Pd(111)/ZnTiO3(10-14) junction
functional: r2SCAN+rVV10
remark: this method failed a lab check: work of separation
work of interfacial separation: 1.36 J/m^2

Na1 O6 Ru1 Sr3 [R-3c]
functional: r²SCAN
bulk modulus K: 104 GPa

ScB12 [Fm-3m], (111) surface, ending in 6 B over 3 B
functional: r²SCAN
work function φ: 6.2 eV

Zn2Ta2VO8 [C2/c]
functional: r2SCAN+U
11 component of the elastic stiffness tensor in Voigt notation: 194 GPa
12 component of the elastic stiffness tensor in Voigt notation: 123 GPa
13 component of the elastic stiffness tensor in Voigt notation: 82.7 GPa
22 component of the elastic stiffness tensor in Voigt notation: 283 GPa
23 component of the elastic stiffness tensor in Voigt notation: 129 GPa
33 component of the elastic stiffness tensor in Voigt notation: 251 GPa

SrCa2Pd [Cmcm]
functional: r²SCAN
formation enthalpy: -0.4 eV/atom

half-Heusler ScAuSn [F-43m], Ba(Au) defect, at the allowed chemical potentials that minimize its formation energy
functional: r2SCAN with HSE06 band edges
defect formation energy with EF halfway between the VBM and CBM: 6.41 eV

NpWO6 [R-3]
functional: r2SCAN+U
mean atomic volume: 14 Å³ per atom

alpha-zinc pyrovanadate [C2/c]
functional: SevenNet-0 (machine-learned potential)
mean atomic volume: 14 Å³ per atom
experiment: Zn2V2O7 (C2/m): volume 12.71 Å³/atom (diffraction)